Within r2SCAN+SOC, Ti$_6$AuBi$_2$ in P-62m is found to have a magnetic anisotropy constant of 0.12 MJ/m³ and a magnetic anisotropy energy of 0.063 meV per magnetic atom.
Within r2SCAN+rVV10, C$_4$H$_9$NO$_3$ in P2$_1$2$_1$2$_1$ is found to have a calculated least direct gap of 5.66 eV.
Within LAK, Cd$_3$PbS$_3$Se in P4/mmm is found to have a volume of 24.0 Å³ per atom.
Ca$_2$Cu in C2/m was studied in DFT (r2SCAN), where its permittivity at 633 nm (ε1) equals -9.0 and its permittivity at 633 nm (ε2) equals 5.7.
La2ZnRhO6 in R-3 was studied in DFT (r2SCAN), where its states at the Fermi level per eV per atom of its element (La 5d) equals 0.022, its states at the Fermi level per eV per atom of its element (La 4f) equals 0.007, its states at the Fermi level per eV per atom of its element (Zn 3d) equals 0.010, its states at the Fermi level per eV per atom of its element (Rh 4d) equals 0.70 and its states at the Fermi level per eV per atom of its element (O 2p) equals 0.081.
Within PBE0, a Ga antisite on the Zn site paired with W at the In position in InGaZnO$_4$ in P2/m (chemically ordered alloy) is found to have a binding energy (positive if they attract) (Ga_Zn(+1) + W_In(+2) → Ga_Zn–W_In(+3)) of -0.61 eV and a binding energy (positive if they attract) (Ga_Zn(+1) + W_In(+1) → Ga_Zn–W_In(+2)) of -0.35 eV.
Within HSE06+SOC, Ag$_6$SiO$_4$(SeO$_4$) in I4$_1$/amd is found to have a undoped conductivity over relaxation time (a, 600 K) of 0.0015 ×10¹⁸ per Ω m s, a undoped conductivity over relaxation time (a, 900 K) of 0.037 ×10¹⁸ per Ω m s, a undoped conductivity over relaxation time (c, 600 K) of 0.0017 ×10¹⁸ per Ω m s and a undoped conductivity over relaxation time (c, 900 K) of 0.043 ×10¹⁸ per Ω m s.
CoPtSbO$_6$ in P4$_2$nm was studied in r2SCAN+U, where its distance to the next valence band of its spin equals 0.00 eV.
CaSb$_2$ in P2$_1$/m was studied in DFT (r2SCAN), where its superconducting temperature at other mu star (0.10) equals 1.6 K and its superconducting temperature at other mu star (0.16) equals 0.64 K.
Sn on Bi's site in Bi2WO4(TeO3)2 in C2/c (in the growth that favours it most) was studied in r2SCAN+rVV10 with HSE06 band edges, where its formation energy with Fermi level in mid gap equals 1.72 eV.
NbMoSe$_4$ in Pm was studied in GFN1-xTB (tight binding), where its lowest optical phonon at the zone centre (negative if imaginary) equals 92.19 cm⁻¹.
Within r2SCAN+rVV10, amorphous germanium-arsenic-tellurium (39 at.% Ge, 22 at.% As and 39 at.% Te) (remark: a learned potential made the glass) is found to have a harmonic heat capacity (500 K) of 0.260 J/(g K) and a harmonic heat capacity (600 K) of 0.261 J/(g K).
Within the study of a defect (r2SCAN, against HSE06's band edges), interstitial H in InI in Cmcm is found to have a defect's formation energy in mid-gap, under the growth that favours it of 1.64 eV.
PtAuGa$_2$ in Pmc2$_1$ was studied in DFT (r2SCAN), where its elastic constant (C11) equals 132 GPa, its elastic constant (C12) equals 110 GPa, its elastic constant (C13) equals 110 GPa, its elastic constant (C22) equals 181 GPa, its elastic constant (C23) equals 111 GPa and its elastic constant (C33) equals 187 GPa.
Within r2SCAN+D4, In$_6$As$_5$N in P31m (-1% equibiaxial strain in (10-10)) is found to have a volume of 25.3 Å³ per atom.
When C9H5F3MoO3 (P1) at ambient pressure is measured, the volume is 12.06 Å³/atom (123 K, diffraction). Within HSE06+D3(BJ), C9H5F3MoO3 in P1 (at 8 GPa) is found to have a volume of 9.1 Å³ per atom.